Laboratory data

Researchers measured KCu4AsS4 (P21, 20 atoms per cell, 293 K, diffraction) and found that its unit cell volume is 392.9 Å³.